{"formula": "NaCrSe2", "sg": "R-3m", "xc": "DFT-LDA", "remark": "doubtful", "mh* (harmonic average over directions) [m_0]": 2.667}
{"formula": "rhombohedral sodium niobate", "sg": "#161", "xc": "DFT (r2SCAN)", "ε∞": 4.78, "frequency of the softest optical mode at the Brillouin-zone center [cm^-1]": 101, "highest optical phonon frequency for q → 0 including the nonanalytic term [cm^-1]": 916, "mean polar phonon frequency [cm^-1]": 154}
{"formula": "SrThN2", "sg": "R-3m", "xc": "r²SCAN, of the electrons alone, at long wavelengths", "refractive index anisotropy (Δn)": 0.239, "real part of the refractive index": 2.631}
{"formula": "M'-fergusonite holmium tantalate", "case": "(010) surface plane", "xc": "DFT (r2SCAN)", "remark": "4f levels left out", "valence band maximum below the vacuum level [eV]": 7.9}
{"formula": "B1 scandium nitride", "observed": "bulk modulus 221 GPa (powder, synchrotron XRD in a diamond anvil cell to 53.9 GPa)", "xc": "DFT (PBE)", "bulk modulus [GPa]": 202}
{"formula": "half-Heusler CoZrAs", "xc": "DFT-LDA", "V/N [A^3/atom]": 16}
{"formula": "CrLi2SiO4", "sg": "#112", "case": "double counting: following, kelvin: 600", "xc": "PBEsol+DMFT at 600 K", "relative DMFT spectral weight of the magnetic ions at the poorer gap edge (taken as 0 for no gap or a gap set by a wide band) [%]": 79}
{"formula": "ScNbN2", "sg": "R-3m", "xc": "DFT (r2SCAN)", "density [g/cm3]": 6.32, "crystal binding energy relative to isolated atoms [eV per atom]": 6.74, "DOS at the Fermi level [per eV per atom]": 0.361}
{"formula": "zinc-blende SiGe", "xc": "PET-OMat-S (machine-learned potential)", "average κL at room temperature [W/m·K]": 112.8, "direction-averaged lattice contribution to the thermal conductivity at room temperature with every element isotopically pure [W/m·K]": 158.1}
{"formula": "Ga2Pd3La", "sg": "#191", "xc": "DFT (r2SCAN)", "net magnetic moment μ [Bohr magnetons per atom]": 0.0}
{"formula": "rock-salt lead selenide", "sg": "#225", "case": "+1.2% strain applied along the [001] axis", "observed": "unstrained PbSe (Fm-3m): zone-centre TO phonon 44 cm⁻¹ (300 K)", "xc": "DFT (PBEsol)", "remark": "without LO-TO splitting", "top zone-centre optical mode [cm^-1]": 52}
{"formula": "CdSr", "sg": "#221", "xc": "PBE+SOC", "DOS within ~0.2 eV of EF [states/eV per atom]": 0.696, "Fermi velocity averaged over the Fermi surface [10⁵ m/s]": 5.746}
{"formula": "GaBNP", "sg": "R3m", "case": "(11-20) surface, 4.8 Å film", "xc": "HSE06@PBE", "conduction band minimum below the vacuum level [eV]": 4.5}
{"formula": "HgSrKSb", "sg": "#216", "xc": "r²SCAN+rVV10", "V/N [A^3/atom]": 32}
{"formula": "BeMgRb2F6", "sg": "#225", "xc": "r²SCAN0", "calculated Eg (direct) [eV]": 11.39, "density [g/cm3]": 4.46, "energy above the lowest-energy combination of other phases [meV atom⁻¹]": 202}
{"formula": "Al4GeO18As4", "sg": "#1", "case": "V_O^{0}", "xc": "DFT (r2SCAN)", "change in total cell magnetization due to one vacancy [Bohr magnetons]": 0.00}
{"formula": "CaCl2 (calcium chloride)", "case": "2D sheet, 2L, parallel, top-layer Cl over bottom-layer Ca", "xc": "PBE+D3(BJ)", "bilayer binding energy [J m-2]": 0.181}
{"formula": "layered perovskite MgRb2F4", "xc": "DD-r²SCANH with spin-orbit coupling", "calculated energy band gap [eV]": 12.3}
{"formula": "Sc2CdSe4", "sg": "#82", "xc": "DFT (PBEsol)", "density [g/cm3]": 4.293, "average nearest-neighbor distance ⟨dNN⟩ [angstrom]": 2.571, "cell parameter a [angstrom]": 5.848, "cell parameter along the c axis [angstrom]": 11.72, "mean Sc-site bond distance (CN = 4) [angstrom]": 2.558}
{"formula": "MgCO3", "sg": "P6322", "xc": "r²SCAN0", "calculated energy band gap [eV]": 6.6}
{"formula": "rutile GeO2", "sg": "P42/mnm", "case": "-2% uniaxial strain along [100]", "observed": "unstrained GeO2 (P42/mnm): static permittivity 14.5 (single crystal, in the basal plane, infrared reflectance)", "xc": "DFT (PBEsol)", "static k value": 14}
{"formula": "RbAsF6 (rubidium hexafluoroarsenate)", "sg": "#148", "xc": "DFT (r2SCAN)", "remark": "without LO-TO splitting", "top zone-centre optical mode [cm^-1]": 676}
{"formula": "KScW2O8 (potassium scandium tungstate)", "sg": "#164", "xc": "DFT (r2SCAN)", "remark": "without LO-TO splitting", "top zone-centre optical mode [cm^-1]": 1018}
{"formula": "AlIn2As3", "sg": "#119", "case": "(100) surface plane, slab thickness = 4.2 Å", "xc": "DFT (PBEsol)", "calculated energy band gap [eV]": 1.5}